Calculated properties

DFT-r2SCAN run on ScMg2Sn2 (space group Cmcm) finished: elastic constant (C11) = 104 GPa, elastic constant (C12) = 34.4 GPa, elastic constant (C13) = 44.4 GPa, elastic constant (C22) = 94.6 GPa, elastic constant (C23) = 33.4 GPa, elastic constant (C33) = 103 GPa
DFT-r2SCAN run on MgScAlO4 (space group Imma) finished: electron density of states mass = 1.1 m_e, effective density of conduction states at 300 K = 2.9e+19 per cm³, distance to the next conduction band = 0.67 eV, hole mass = 2.0 m_e, hole density of states mass = 3.5 m_e, effective density of valence states at 300 K = 1.6e+20 per cm³
DFT-r2SCAN run on zinc aluminum tantalum oxide ZnAlTaO5 (space group Cc) finished: electronic permittivity by r2SCAN = 4.23
DFT-r2SCAN run on Pt6Cu5 (space group P1) finished: formation energy = -0.1 eV/atom
DFT-r2SCAN run on HfZrO4 (space group Pc), Ga on Hf's site next to Ta on Hf's site, an ordered alloy (remark: some electrons of Ga_Hf–Ta_Hf(-4) may be the host's own; the host may rearrange around Ga_Hf–Ta_Hf(-4)) finished: metastable transition level above valence band (-3/-4) = 4.44 eV
DFT-r2SCAN run on Ba3ZnIrO6 (space group C2/c) finished: elastic constant (C11) = 161 GPa, elastic constant (C12) = 75.3 GPa, elastic constant (C13) = 78.7 GPa, elastic constant (C22) = 177 GPa, elastic constant (C23) = 68.1 GPa, elastic constant (C33) = 116 GPa
DFT-HSE06 run on calcium cadmium oxide CaCd3O4 (space group Cmmm) finished: computed least direct gap = 1.59 eV, computed band gap with spin-orbit coupling = 1.58 eV, density = 6.95 g/cm³, energy above competing phases = 3 meV/atom
DFT-r2SCAN run on Hf2Au3 (space group P4/nmm) finished: lowest optical phonon at the zone centre (negative if imaginary) = 42.09 cm⁻¹
DFT-r2SCAN run on Sr2Mg12Sn7 (space group P-6) (remark: metallic, and in good metals electrons carry most of the heat) finished: bulk over shear modulus = 1.65, longitudinal sound speed = 4.53 km/s, transverse sound speed = 2.62 km/s, mean sound speed = 2.91 km/s, Debye temperature = 294 K, minimum lattice thermal conductivity = 0.63 W/(m K)
DFT-r2SCAN run on intermetallic Sm2Cr2Fe15 (space group R-3m) finished: bulk modulus = 134 GPa
r2SCAN with HSE06 band edges run on silicon (Si), interstitial K, growth conditions giving the lowest defect formation energy finished: formation energy with Fermi level in mid gap = 5.03 eV
r2SCAN shifted to the HSE06 gap run on lithium magnesium titanium oxide Li2MgTiO4 (space group I-4m2) finished: refractive index at long wavelengths = 2.02, electronic permittivity = 4.09, refractive index at 589 nm = 2.08, birefringence at long wavelengths = 0.107, birefringence at 589 nm = 0.112, Abbe number = 24
r2SCAN+U run on zinc manganese oxide Zn3Mn3O8 (space group C2/m) finished: other spins edge below the valence band top = 1.35 eV, other spins edge above the conduction band bottom = 1.24 eV
DFT-HSE06 run on intermetallic CoGa3 (space group P42/mnm) finished: formation energy = -0.1 eV/atom; vs lab value: formation enthalpy -117.6 kJ/mol (powder, 298 K, direct synthesis calorimetry)
BEEF-vdW run on Mo6Ag (space group Fmmm), (010) surface, 8.8 Å film finished: work function = 4.7 eV
r2SCAN+rVV10 run on ScSbTe3 (space group Pnma), 121Sb Mössbauer resonance finished: isomer shift against InSb (Sb) = -5.14 mm/s, quadrupole coupling (Sb) = 4.94 mm/s, field gradient Vzz (Sb) = -11.3 ×10²¹ V/m², field gradient's asymmetry (Sb) = 0.25
DFT-r2SCAN run on Sc6SnGe2S3 (space group C2/m) finished: volume = 20 Å³/atom
r2SCAN shifted to the HSE06 gap run on K2Mg2O3 (space group P21/c) finished: refractive index at long wavelengths = 1.65, electronic permittivity = 2.71, refractive index at 589 nm = 1.67, birefringence at long wavelengths = 0.021, birefringence at 589 nm = 0.023, Abbe number = 40
DFT-r2SCAN run on Cu2O (space group Cmcm) finished: highest mode slope = 6.3 cm-1/GPa, highest mode Gruneisen parameter = 0.58, least Gruneisen parameter of modes from 50 cm-1 = -0.63, bulk modulus = 63 GPa; vs lab value: Cu2O (Cu2O type, Pn-3m): bulk modulus 111.96 GPa (adiabatic, Hill average from single-crystal elastic constants, ultrasonic pulse)
r2SCAN+rVV10 run on Ca2TeSe (space group P4/mmm) finished: formation energy = -2.1 eV/atom
HSE06 with spin–orbit coupling run on Cu2CdSnTe3Se (space group Cm), holes finished: highest power factor over relaxation time (with a coefficient of at least 100 microvolt per K, 300 K) = 4.6 ×10¹⁰ W/(m K² s), highest power factor over relaxation time (with a coefficient of at least 100 microvolt per K, 600 K) = 17 ×10¹⁰ W/(m K² s), highest power factor over relaxation time (with a coefficient of at least 100 microvolt per K, 900 K) = 35 ×10¹⁰ W/(m K² s)
r2SCAN+rVV10 run on C18H18AuN6NaO2S6 (space group P-1) finished: exfoliation energy without relaxing the layer = 16.6 meV/Å², layer spacing in the crystal = 8.17 Å, shortest contact between layers = 2.67 Å
DFT-r2SCAN run on amorphous SiO2/largely crystalline HfO2 with an oxide layer of P, at 10.9×10¹⁴ cations/cm² (remark: a learned potential made the glass; this method failed its lab check) finished: energy per cation from its crystalline oxide = -0.472 eV
HSE06 with spin–orbit coupling run on Bi2Si3O9 (space group P63/m), p-type carriers finished: highest power factor over relaxation time (600 K) = 17 ×10¹⁰ W/(m K² s), highest power factor over relaxation time (900 K) = 26 ×10¹⁰ W/(m K² s)
r2SCAN+rVV10 run on K5CoO2S (space group P4/mmm) finished: mean Bader basin volume (K) = 22.4 Å³, mean Bader basin volume (Co) = 34.7 Å³, mean Bader basin volume (O) = 16.6 Å³, mean Bader basin volume (S) = 47.7 Å³
DFT-r2SCAN run on lithium gold germanide Li2AuGe (space group F-43m) finished: states at Fermi level with spin-orbit coupling = 0.25 per eV per atom
DFT (LDA) run on hafnium tin lead arsenide Hf4SnPbAs6 (space group I-42m) finished: volume = 20 Å³/atom
r2SCAN with spin–orbit coupling run on Cd4SeS3 (space group R3m) finished: undoped Seebeck coefficient with scattering by density of states (600 K) = -934 μV/K, undoped Seebeck coefficient with scattering by density of states (900 K) = -630 μV/K
DFT-r2SCAN run on lanthanum titanium germanide LaTiGe (space group P4/nmm) finished: net magnetic moment = 0.0 μB/atom
DFT-r2SCAN run on niobium cobalt telluride NbCo3Te4 (space group P-43m) finished: computed band gap = 0.0 eV
DFT-r2SCAN run on h-lutetium manganite (space group P63cm) finished: isotropic shear modulus = 80.5 GPa, isotropic Young's modulus = 210 GPa, isotropic Poisson's ratio = 0.303, elastic constant C11 = 241 GPa, elastic constant C12 = 125 GPa, elastic constant C13 = 133 GPa
DFT-r2SCAN run on CsCl-type AuMg, +0.75% equibiaxial strain in (001) (remark: without LO-TO splitting) finished: highest zone-center phonon frequency = 199 cm-1